Simulation summary

- SrPdIn3 (space group I4mm, #107): r2SCAN states at the Fermi level 0.43 per eV per atom
- NiRhAs (space group P4/nmm, #129): derived from the RPA on a second structure type (on r2SCAN's orbitals) absolute RPA energy difference from the half-Heusler form 15 meV per atom
- In3P2 (space group R-3m, #166), on the lattice of In3As2: PET-OMAD-S (machine-learned potential) (remark: without LO-TO splitting) top optical phonon 189 cm-1
- Ca4TeSF4 (space group C2/m, #12): r2SCAN lowest optical phonon at the zone centre (negative if imaginary) 57.01 cm⁻¹, mean electronic relative permittivity 3.462, long-wavelength refractive index (mean over directions) 1.861
- GaAl3BAs5 (space group R3m, #160), R3m order with 29% unlike pairs: PET-MAD-S 1.6+D3(BJ) (machine-learned potential) energy relative to the R3m order with 14% unlike pairs 10.95 meV/atom
- SrZn2GaSi (space group I4mm, #107): PBEsol energy of formation -0.38 eV/atom
- Sr6TeSe3S2 (space group C2/m, #12): r2SCAN+rVV10 shifted to the HSE06 gap refractive index at long wavelengths 2.18, electronic permittivity 4.76, refractive index at 589 nm 2.29, birefringence at long wavelengths 0.004, birefringence at 589 nm 0.009, Abbe number 13
- Sc2Mo4Si5 (space group Ibam, #72): r2SCAN plasma frequency 2.29 eV, rms Fermi velocity 2.66 ×10⁵ m/s, resistivity times mean free path 27.6 ×10⁻¹⁶ Ω m², lowest plasma frequency 1.51 eV, highest plasma frequency 3.17 eV, resistivity times mean free path along best axis 16.2 ×10⁻¹⁶ Ω m²
- FrIBr2 (space group R-3m): r2SCAN+rVV10 field gradient Vzz (Fr) 9.86 ×10²¹ V/m², field gradient's asymmetry (Fr) 0.00, field gradient Vzz (I) 162 ×10²¹ V/m², field gradient's asymmetry (I) 0.00, quadrupole coupling size (I) 2702 MHz, highest NQR line (I) 811 MHz
- RuMo2Te4 (space group P1, #1): r2SCAN+rVV10 gap slope with pressure -50.1 meV/GPa, calculated gap slope with log volume 2.28 eV, calculated least direct gap slope with log volume 1.14 eV, hydrostatic bulk modulus 45.4 GPa
- Pt3Al (space group Pm-3m, #221), +2% biaxial strain in the (111) plane, other dimensions held: r2SCAN (remark: doubtful) energy relative to the unstrained cell 19.84 meV/atom
- Sc6Bi2Sb3Te (space group C2/m, #12): r2SCAN+rVV10 mean Bader charge (Sc) 1.57 e, mean Bader charge (Bi) -1.53 e, mean Bader charge (Sb) -1.66 e, mean Bader charge (Te) -1.37 e
- YbMnGe (space group P-62m, #189): r2SCAN volume 19.9 Å³/atom; vs experiment: volume = 19.18 Å³/atom (diffraction)
- PbHfTi2O8 (space group C2/c): r2SCAN+rVV10 density 7.56 g/cm³, energy above competing phases 16 meV/atom, cohesive energy 6.43 eV/atom
- IrSi3As2 (space group P1, #1): r2SCAN electron density of states mass 0.44 m_e, effective density of conduction states at 300 K 7.2e+18 per cm³, distance to the next conduction band 0.82 eV, hole mass 0.52 m_e, hole density of states mass 0.83 m_e, effective density of valence states at 300 K 1.9e+19 per cm³
- Y8P3Te4Se (space group R-3m, #166): r2SCAN+rVV10 mean interband ε2 from 800 to 2500 nm 9.1